Formula; Space group; Case; Theory; Result; expt.
InAl2CrS6; C2/c; at 300 K; r2SCAN; "median phonon MFP for thermal transport 100 nm; median speed of heat-carrying phonons 3.2 km/s; median heat-carrier lifetime 31 ps"; -
MnGaNbO6; P4_2nm; -; r²SCAN+U; "hull distance 33 meV atom⁻¹; crystal density 5.61 g/cm³"; -
BaCu2S2; I4_1/amd; -; r2SCAN; mean atomic volume 25 Å3/atom; BaCu2S2 (Pnma): volume = 19.67 Å³/atom (diffraction)
Cu4CdZnSn2S8; P-42m; -; r2SCAN; "rms vibrational amplitude of copper in the c direction at 298 K 0.133 Å; rms thermal displacement of Cu atoms normal to the c axis at 298 K 0.129 Å; rms vibrational amplitude of cadmium in the c direction at 298 K 0.123 Å; rms thermal displacement of Cd atoms normal to the c axis at 298 K 0.119 Å; rms vibrational amplitude of zinc in the c direction at 298 K 0.113 Å; rms thermal displacement of Zn atoms normal to the c axis at 298 K 0.108 Å"; -